compound; symmetry; system; theory; remark; result; lab value
amorphous Si18.5Al15.4Ca4.6O54.7N6.8; -; -; r2SCAN with HSE06's shift; a learned potential made the glass; "calculated Tauc gap 5.834 eV; refractive index at 633 nm 1.633"; -
HfNb2Mo; P4/mmm; -; r²SCAN; -; "interband imaginary permittivity ε″ at 3 eV 19; interband imaginary permittivity ε″ at 5 eV 17"; -
Na2Li2OsO6; P-31m; -; r²SCAN; -; mh* (ab plane) 3.3 m_0; -
Ti2Ni2In; P4/mbm; -; r²SCAN; -; DOS at EF 0.53 per eV per atom; -
V5W(PO4)6; P1; -; r2SCAN+U; -; "convex hull distance ΔE_hull 33 meV/atom; mass per unit volume 3.78 g/cc"; -
AlCrSbO6; P4_2nm; -; r2SCAN+U; -; electron effective mass in the ab plane 4.1 m_0; -
MgNiO2; R-3m; temperature: 300; Boltzmann equation in PET-OMat, on a structure that the potential relaxed and DFT didn't; -; "average phonon linewidth as a percentage of frequency at 300 K from a BTE calculation with a machine learning potential (MLP) 1.31 %; proportion of lattice thermal conductivity due to interband phonon tunnelling at 300 K (Boltzmann transport, machine-learned interatomic potential) 1.49 %; relative weight of the four-phonon channel in the scattering of phonons that carry heat, from MLIP-based Boltzmann transport at 300 K 6.9 %; MFP below which phonons contribute 50% of κ_lat at 300 K (ML potential, BTE) 37.7 nm"; -
HfSiO4; I4_1/amd; (Al_Si–P_Si) defect complex; HSE06; "Al_Si–P_Si(-4) has rearranged away from the named sites; some electrons of Al_Si–P_Si(-4) may be the host's own"; "metastable (-3/-4) defect level above the top of the valence band 6.03 eV; metastable (-3/-4) defect level below the bottom of the conduction band 1.21 eV"; -
Ca2Ir12P7; P-3; -; r²SCAN; -; "mean Bader charge on calcium atoms 1.40 e; mean Bader charge on iridium atoms -0.28 e; mean Bader charge on phosphorus atoms 0.08 e"; -
Cu2Zn(PO4)(OH)3·2H2O; P21/c; -; HSE06; -; magnitude of the largest Cu magnetic moment within atomic spheres 0.78 μ_B; -
cubic Na2Se(110)/orthorhombic CaH2(100) stack; -; -; r2SCAN+rVV10 with HSE06 band edges; -; "valence band lineup (film measured from the substrate) -0.281 eV; conduction band lineup (film measured from the substrate) -1.46 eV"; -
LiCdInTe2Se; P1; P1 order with 50% unlike pairs; r²SCAN; -; formation energy -0.77 eV/atom; -
BaNd2Sc2O7; P42/mnm; -; r²SCAN; -; "square root of the per-axis mean-square displacement (MSD) of Ba at 298 K 0.083 Å; square root of the per-axis mean-square displacement (MSD) of Nd at 298 K 0.065 Å; square root of the per-axis mean-square displacement (MSD) of Sc at 298 K 0.062 Å; square root of the per-axis mean-square displacement (MSD) of O at 298 K 0.085 Å"; -
B4PAsSb2; I-42m; +3% biaxial strain in the (001) plane; r²SCAN; -; cell volume per atom 15.9 Å3/atom; -
SrGeS2; Pmc2_1; -; r²SCAN; -; "average Sr vibrational frequency ωav 116 cm⁻¹; average Ge vibrational frequency ωav 141 cm⁻¹; average S vibrational frequency ωav 210 cm⁻¹"; -
Na2ZnTiO4; I-4; -; r²SCAN; -; "mean Bader charge on sodium atoms 0.87 e; mean Bader charge on zinc atoms 1.30 e; mean Bader charge on titanium atoms 2.20 e; mean Bader charge on oxygen atoms -1.31 e"; -
TiIrS4; P2/m; -; r2SCAN+rVV10; metallic, and in good metals electrons carry most of the heat; "ratio of bulk to shear moduli (K/G) 1.78; vl 3.88 km/s; speed of sound (transverse waves) 2.20 km/s; Debye velocity 2.45 km/s; ΘD 277 K; minimum phonon thermal conductivity 0.67 W/(m K)"; -
NbPd8Zn2; C2/m; -; r²SCAN; -; ⟨ε2^inter⟩ (800–2500 nm) 47; -
Rb4Pm3TmS8; R-3m; -; r2SCAN+rVV10; -; cell volume per atom 28.0 Å3/atom; -
BAs; F-43m; Si interstitial migration, zinc-blende, charge state +2; r²SCAN; In r2SCAN a form with the displaced host atom further from the guest, or the host further rearranged, lies up to 0.8 eV below the lowest compact form; 3D migration energy barrier Em 1.64 eV; -
ordered RhSn0.5Ge0.5; P2_1/c; -; r²SCAN; -; formation energy -0.55 eV/atom; -
NiRh2Pd2; P-3m1; -; r²SCAN; -; "principal EFG component Vzz at the Ni site -1.86 ×10²¹ V/m²; quadrupole asymmetry parameter for nickel 0.00; Ni quadrupolar coupling constant CQ (absolute value) 7.30 MHz; Ni NQR frequency ν_NQR (highest line) 3.65 MHz; principal EFG component Vzz at the Pd site 4.17 ×10²¹ V/m²; quadrupole asymmetry parameter for palladium 0.00"; -
15R-ZnS; R3m; -; r²SCAN; -; cell volume per atom 19.6 Å3/atom; volume = 19.85 Å³/atom (15-layer polytype, diffraction)
A15 Ti3Ir; Pm-3n; -; r²SCAN; -; "number of 3d electrons per titanium atom in filled states 2.9; EF-referenced center of mass of the occupied Ti 3d partial DOS -1.42 eV; number of 5d electrons per iridium atom in filled states 7.9; EF-referenced center of mass of the occupied Ir 5d partial DOS -3.12 eV"; -